{"compound": "Mn₄Co₈Al₃Ge", "space_group": "R3̄m", "method": "DFT (r2SCAN)", "magnetic moment per atom [μ_B/atom]": 1.1}
{"compound": "BaBiBS4", "space_group": "C2/m", "method": "DFT (r2SCAN)", "magnetic moment per atom [μ_B/atom]": 0.0}
{"compound": "1T-CrTe₂", "system": "atomically thin sheet, thickness 1 layer", "method": "DFT-LDA", "magnetic moment per atom [μ_B/atom]": 0.8}
{"compound": "In₂UCl₄F₂", "space_group": "C2/m", "method": "r2SCAN+rVV10", "magnetic moment per atom [μ_B/atom]": 0.2}
{"compound": "TiMnPd₆", "space_group": "P4/mmm", "system": "under 10 GPa pressure", "method": "DFT (r2SCAN)", "magnetic moment per atom [μ_B/atom]": 0.6}
{"compound": "Rb₂KCdF₆", "space_group": "P1̄", "method": "DFT (r2SCAN)", "magnetic moment per atom [μ_B/atom]": 0.1}
{"compound": "Mg₂BeSi₃N₆", "space_group": "Pna2₁", "method": "DFT (r2SCAN)", "magnetic moment per atom [μ_B/atom]": 0.0}
{"compound": "Sc₄SiSb", "space_group": "C2/c", "method": "DFT (r2SCAN)", "magnetic moment per atom [μ_B/atom]": 0.4}
{"compound": "LaYCo10", "space_group": "Pmmm", "method": "DFT (r2SCAN)", "magnetic moment per atom [μ_B/atom]": 1.3}
{"compound": "La3Sc4Ga4", "space_group": "Immm", "method": "DFT (r2SCAN)", "magnetic moment per atom [μ_B/atom]": 0.2}
{"compound": "Fe₃Ga₂", "space_group": "R3̄m", "method": "DFT (r2SCAN)", "magnetic moment per atom [μ_B/atom]": 1.3}
{"compound": "CoNi₂Ge₂", "space_group": "C2/c", "method": "DFT (r2SCAN)", "magnetic moment per atom [μ_B/atom]": 0.0}
{"compound": "Li₂PuTiF₈", "space_group": "I4̄", "method": "r2SCAN+U", "magnetic moment per atom [μ_B/atom]": 0.5}
{"compound": "Ba₅GaIr₂O₁₁", "space_group": "Pnma", "method": "DFT (r2SCAN)", "magnetic moment per atom [μ_B/atom]": 0.0}
{"compound": "EuCuSb", "space_group": "P6₃/mmc", "method": "DFT (r2SCAN)", "magnetic moment per atom [μ_B/atom]": 2.3, "experiment": "saturation moment per atom 2.167 μB (hexagonal ABC-type layered, single crystal, 2 K, magnetisation)"}
{"compound": "ZrAuGa", "space_group": "P6₃/mmc", "method": "DFT (r2SCAN)", "magnetic moment per atom [μ_B/atom]": 0.0}